Simulation summary

compound & symmetry & case & measured & theory & remark & result \\
\hline
SrGeSe$_2$ & P2$_1$/c & temperature: 600, bands: hse06, carriers: electrons, doping: 19 & - & r2SCAN's bands fitted to HSE06's (with spin-orbit coupling) & - & band gap of the bands used, in HSE06 with spin-orbit coupling 1.99 eV \\
MnB$_2$H$_8$ & I4$_1$/acd & - & - & r2SCAN & - & mean Bader charge (Mn) 1.39 e; mean Bader charge (B) 1.77 e; mean Bader charge (H) -0.62 e \\
CrMoP & Pnma & - & - & r2SCAN & - & volume 13 Å³ per atom \\
Cr4GeC2As & P-6m2 & - & - & r2SCAN & - & density of states within about 0.2 eV of the Fermi level 0.640 states/eV per atom; spin polarisation near the Fermi level 25.73 %; largest spin moment on one atom 2.232 μB \\
ScAlN$_2$ (100) [wurtzite (11-20)] covered by Ti (0001) & - & - & - & r2SCAN+rVV10 & - & shortest distance across 2.20 Å; interface dipole 0.85 eV \\
WO$_3$ & Pbcn & +0.5% strain applied along the [100] axis & - & PBEsol & without LO-TO splitting & top optical phonon 1064 cm⁻¹ \\
Bi$_2$CaF$_8$ & I4/mmm & - & - & r2SCAN & - & hole mass (in the ab plane) 3.4 m_e; hole mass (along c) 3.2 m_e \\
CuMnLa$_2$As$_2$O$_2$ & P$\bar{4}$m2 & T = 600 K & - & r2SCAN & - & median speed (heat carriers along the worst direction) 1.9 km/s; median lifetime (heat carriers along the worst direction) 19 ps \\
InAgTe$_2$ & P$\bar{4}$m2 & valence-band holes & - & HSE06+SOC & - & highest power factor over relaxation time (with a coefficient of at least 100 microvolt per K, 300 K) 4.8 ×10¹⁰ W/(m K² s); highest power factor over relaxation time (with a coefficient of at least 100 microvolt per K, 600 K) 16 ×10¹⁰ W/(m K² s); highest power factor over relaxation time (with a coefficient of at least 100 microvolt per K, 900 K) 36 ×10¹⁰ W/(m K² s) \\
Al$_2$AuCuTe$_4$ & I$\bar{4}$ & - & - & r2SCAN+rVV10 and r2SCAN & - & electron Frohlich coupling 0.151; electron polaron binding 4.0 meV; electron polaron mass 0.12 m_e; hole Frohlich coupling 0.303; hole polaron binding 7.9 meV; mean longitudinal polar phonon 26 meV \\
BaCd2SbP & P3m1 & - & - & r2SCAN+rVV10 & - & nearest neighbours (Cd–P) 2.74 Å; nearest neighbours (Cd–Sb) 2.83 Å; nearest neighbours (Ba–P) 3.27 Å \\
NaPH & P1 & - & - & r2SCAN shifted to the HSE06 gap & - & refractive index at long wavelengths 2.01; electronic permittivity 4.02; refractive index at 589 nm 2.13; birefringence at long wavelengths 0.245; birefringence at 589 nm 0.308; Abbe number 10 \\
ZnCoTa & Cmcm & - & - & r2SCAN & metallic, and in good metals electrons carry most of the heat & bulk over shear modulus 2.53; longitudinal sound speed 5.09 km/s; transverse sound speed 2.59 km/s; mean sound speed 2.90 km/s; Debye temperature 361 K; minimum lattice thermal conductivity 1.0 W/(m K) \\
Ti3Pt & Pm-3n & - & volume 15.91 Å³/atom (diffraction) & PET-OMat-S (machine-learned potential) & - & volume 16 Å³ per atom \\
PbO & Pnma & - & PbO (phase not stated): cohesive energy 661.5 kJ/mol (298 K); PbO (red, P4/nmm): formation enthalpy -218.99 kJ/mol (298 K); PbO (α, P4/nmm): density 9.13 g/cm³ & r2SCAN+rVV10 & - & energy above hull 35 meV/atom; cohesive energy 4.21 eV/atom; density 9.87 g/cm³; formation energy with spin-orbit coupling -1.117 eV/atom \\
V3Ru5 & Pbam & - & - & r2SCAN & - & absorption of a small sphere in water (400 to 700 nm) 5.4 μm²/μm³; absorption of a small sphere in water (700 to 1350 nm) 2.0 μm²/μm³ \\